{"formula": "Ca1 Cs2 S4 Zn2", "sg": "C2/m", "xc": "PET-OMAD-S+D3(BJ) (machine-learned potential)", "K0 [GPa]": 38}
{"formula": "Hf2 Si2 W1", "sg": "P4/mbm", "xc": "DFT (r2SCAN)", "K0 [GPa]": 191}
{"formula": "Sr3Ca2Cu", "sg": "Immm", "xc": "DFT (r2SCAN)", "K0 [GPa]": 16}
{"formula": "MgZn5Ga8", "sg": "I-4", "xc": "DFT (r2SCAN)", "K0 [GPa]": 61}
{"formula": "Ti4C2S", "sg": "Cmcm", "xc": "DFT (r2SCAN)", "K0 [GPa]": 188}
{"formula": "Cr2 Pt3", "sg": "I4/mmm", "xc": "SevenNet-l3i5 (machine-learned potential)", "K0 [GPa]": 180}
{"formula": "BaRh2Al3", "sg": "Cmcm", "xc": "DFT (r2SCAN)", "K0 [GPa]": 99}
{"formula": "Al3 Cu3 Hg2 Te8", "sg": "P-4", "xc": "DFT (r2SCAN)", "K0 [GPa]": 51}
{"formula": "As2 Ba2 O11 Te1 Zn2", "sg": "P2_1/c", "xc": "DFT (r2SCAN)", "K0 [GPa]": 49}
{"formula": "BaCo3(P2O7)2", "sg": "P21/c", "xc": "r²SCAN+U", "K0 [GPa]": 92}
{"formula": "C6 Ta1 Zr5", "sg": "C2/m", "xc": "DFT (r2SCAN)", "K0 [GPa]": 248}
{"formula": "O5 Te2 Tl2", "sg": "P2_1/c", "xc": "r²SCAN+rVV10", "K0 [GPa]": 24}
{"formula": "YMgGe", "sg": "I4/mmm", "xc": "DFT (r2SCAN)", "K0 [GPa]": 71}
{"formula": "Cu1 Sc1 Ti1 Zn1", "sg": "F-43m", "xc": "DFT (r2SCAN)", "K0 [GPa]": 103}
{"formula": "EuGeS3", "sg": "P-1", "xc": "r²SCAN+rVV10", "K0 [GPa]": 35}
{"formula": "C6 Co3 Lu2 Sc1", "sg": "C2", "xc": "MACE-MPA-0 (machine-learned potential)", "K0 [GPa]": 190}
{"formula": "antiperovskite Sr3SnO", "xc": "r²SCAN+rVV10", "K0 [GPa]": 51}
{"formula": "Pt1 Sb1 Ta6", "sg": "Pm-3", "xc": "DFT (r2SCAN)", "K0 [GPa]": 216}
{"formula": "TmPtGe", "sg": "Pnma", "xc": "DFT (r2SCAN)", "K0 [GPa]": 140}
{"formula": "Ba2 Cu4 O8 Y1", "sg": "Cmmm", "xc": "optB86b-vdW", "K0 [GPa]": 117, "expt.": "bulk modulus 120 GPa (adiabatic)"}
{"formula": "Si2 V1", "sg": "I4/mmm", "xc": "MACE-MPA-0 (machine-learned potential)", "K0 [GPa]": 193, "expt.": "Si2 V1 (P6222): bulk modulus 167.2 GPa (single crystal, Hill average of measured single-crystal elastic constants)"}
{"formula": "IrAlSi6", "sg": "R-3", "xc": "DFT (r2SCAN)", "K0 [GPa]": 110}
{"formula": "melilite-type Ca2ZnGe2O7", "xc": "DFT (r2SCAN)", "K0 [GPa]": 88}
{"formula": "Ga5N4As", "sg": "R3m", "xc": "PET-MAD-S 1.6 (machine-learned potential)", "K0 [GPa]": 146}
{"formula": "Ba2 La1 Mg9", "sg": "R-3m", "xc": "DFT (r2SCAN)", "K0 [GPa]": 29}
{"formula": "TmAgTe2", "sg": "P-3m1", "xc": "r²SCAN+rVV10", "K0 [GPa]": 57}
{"formula": "As3 In5 Se3", "sg": "Cm", "xc": "r²SCAN+rVV10", "K0 [GPa]": 40}
{"formula": "Cu1 Mn1 S4 Zr1", "sg": "Imma", "xc": "DFT (r2SCAN)", "K0 [GPa]": 82}
{"formula": "otavite (CdCO3)", "sg": "R-3c", "xc": "DFT (r2SCAN)", "K0 [GPa]": 107, "expt.": "bulk modulus 97 GPa (calcite structure, powder, 300 K, high-pressure energy-dispersive XRD)"}
{"formula": "Al1 Co3 Mn2", "sg": "Cmmm", "xc": "DFT (r2SCAN)", "K0 [GPa]": 197}
{"formula": "Kr", "sg": "Fm-3m", "case": "at 4 GPa", "xc": "DFT (LDA)", "K0 [GPa]": 29, "expt.": "Kr (fcc, Fm-3m) at ambient pressure: bulk modulus 3.5 GPa (0 K, adiabatic)"}
{"formula": "Cu1 Li1 Sc4", "sg": "Cmmm", "xc": "DFT-PBEsol", "K0 [GPa]": 61}